Simulation summary

With r²SCAN, we obtain for orthorhombic C1 N1 Y4 (space group Imma) an electron-phonon interaction constant λel-ph of 0.30, a proportion of the total e-ph coupling strength λ carried by the three lowest-lying branches of 9 %, a Tc of 0.00 K, an anisotropic superconducting transition temperature of 0.00 K, an electronic specific heat coefficient γ including electron-phonon enhancement of 11 mJ/(K² mol of formula units) and a spin-summed density of states at the Fermi energy of 0.58 per eV per atom.
Calculations on Ni5Ir (space group P-62m) with GGA-PBEsol yield a λep (minority spin) of 0.59 and a λtr (minority spin) of 0.65.
With r²SCAN, we obtain for tetragonal Ag1 Cu2 Pd3 (space group P4/mmm) an electron-phonon interaction constant λel-ph of 0.17, a proportion of the total e-ph coupling strength λ carried by the three lowest-lying branches of 43 %, a Tc of 0.00 K, an anisotropic superconducting transition temperature of 0.00 K, an electronic specific heat coefficient γ including electron-phonon enhancement of 7.6 mJ/(K² mol of formula units) and a spin-summed density of states at the Fermi energy of 0.46 per eV per atom.
With r²SCAN, we obtain for cubic In7 Mg1 (space group Fm-3m) an electron-phonon interaction constant λel-ph of 0.85, a proportion of the total e-ph coupling strength λ carried by the three lowest-lying branches of 24 %, a Tc of 3.0 K, an anisotropic superconducting transition temperature of 3.1 K, a McMillan superconducting critical temperature of 3.2 K and a superconducting transition temperature from the Allen–Dynes formula of 3.4 K.
With GGA-PBEsol, we obtain for CoPd2 (space group I4/mmm) a λep (minority spin) of 0.70 and a λtr (minority spin) of 0.70.
Calculations on YPdAl4Ge2 (space group R-3m) with r²SCAN yield an electron-phonon interaction constant λel-ph of 0.23, a proportion of the total e-ph coupling strength λ carried by the three lowest-lying branches of 16 %, a Tc of 0.00 K, an anisotropic superconducting transition temperature of 0.00 K, an electronic specific heat coefficient γ including electron-phonon enhancement of 4.6 mJ/(K² mol of formula units) and a spin-summed density of states at the Fermi energy of 0.20 per eV per atom.
With r²SCAN, we obtain for hexagonal Ga1 Ge1 Sr1 (space group P63/mmc) an electron-phonon interaction constant λel-ph of 0.74, a proportion of the total e-ph coupling strength λ carried by the three lowest-lying branches of 30 %, a Tc of 3.5 K, an anisotropic superconducting transition temperature of 3.7 K, a McMillan superconducting critical temperature of 3.7 K and a superconducting transition temperature from the Allen–Dynes formula of 3.9 K. In the lab, Ga1 Ge1 Sr1 (alloy, P6/mmm) shows an electron–phonon coupling constant of 0.53 (by McMillan's formula, McMillan formula from Tc and Debye temperature).
Calculations on orthorhombic Er1 Ga4 Ni1 (space group Cmcm) with r²SCAN yield an electron-phonon interaction constant λel-ph of 0.47, a proportion of the total e-ph coupling strength λ carried by the three lowest-lying branches of 20 %, a superconducting transition temperature neglecting 4f magnetic moments of 0.63 K, a Tc (anisotropic gap, no 4f moments) of 0.72 K, a McMillan estimate of Tc with the 4f electrons treated as non-magnetic of 0.73 K and a superconducting transition temperature from the Allen–Dynes equation without 4f moments of 0.74 K.
Calculations on hexagonal As1 Pt1 Y1 (space group P63/mmc) with PBEsol + spin-orbit coupling yield an electron-phonon interaction constant λel-ph of 0.36, a proportion of the total e-ph coupling strength λ carried by the three lowest-lying branches of 43 %, a Tc of 0.00 K, an anisotropic superconducting transition temperature of 0.11 K, an electronic specific heat coefficient γ including electron-phonon enhancement of 2.2 mJ/(K² mol of formula units) and a spin-summed density of states at the Fermi energy of 0.23 per eV per atom.
With r²SCAN, we obtain for tetragonal Au1 Hf1 Pd1 Pt1 (space group I-4m2) an electron-phonon interaction constant λel-ph of 0.16, a proportion of the total e-ph coupling strength λ carried by the three lowest-lying branches of 32 %, a Tc of 0.00 K, an anisotropic superconducting transition temperature of 0.00 K, an electronic specific heat coefficient γ including electron-phonon enhancement of 3.0 mJ/(K² mol of formula units) and a spin-summed density of states at the Fermi energy of 0.28 per eV per atom.
Calculations on tetragonal Ca2 Ge2 Sn1 (space group P4/mbm) with r²SCAN yield an electron-phonon interaction constant λel-ph of 0.56, a proportion of the total e-ph coupling strength λ carried by the three lowest-lying branches of 19 %, a Tc of 1.5 K, an anisotropic superconducting transition temperature of 1.6 K, a McMillan superconducting critical temperature of 1.7 K and a superconducting transition temperature from the Allen–Dynes formula of 1.7 K.
Calculations on hexagonal I3 Zr1 (space group P63/mcm) with PBEsol + spin-orbit coupling yield an electron-phonon interaction constant λel-ph of 0.45, a proportion of the total e-ph coupling strength λ carried by the three lowest-lying branches of 16 %, a Tc of 0.26 K, an anisotropic superconducting transition temperature of 1.2 K, a McMillan superconducting critical temperature of 0.30 K and a superconducting transition temperature from the Allen–Dynes formula of 0.30 K.
Calculations on Mg3PtAu2 (space group P4/mmm) with PBEsol + spin-orbit coupling yield an electron-phonon interaction constant λel-ph of 0.36, a proportion of the total e-ph coupling strength λ carried by the three lowest-lying branches of 48 %, a Tc of 0.00 K, an anisotropic superconducting transition temperature of 0.15 K, an electronic specific heat coefficient γ including electron-phonon enhancement of 6.0 mJ/(K² mol of formula units) and a spin-summed density of states at the Fermi energy of 0.31 per eV per atom.
With r²SCAN, we obtain for RhGe (space group Pnma) an electron-phonon interaction constant λel-ph of 0.63, a proportion of the total e-ph coupling strength λ carried by the three lowest-lying branches of 53 %, a Tc of 2.1 K, an anisotropic superconducting transition temperature of 2.6 K, a McMillan superconducting critical temperature of 2.5 K and a superconducting transition temperature from the Allen–Dynes formula of 2.6 K. In the lab, RhGe (Pnma) shows a superconducting temperature of 0.96 K.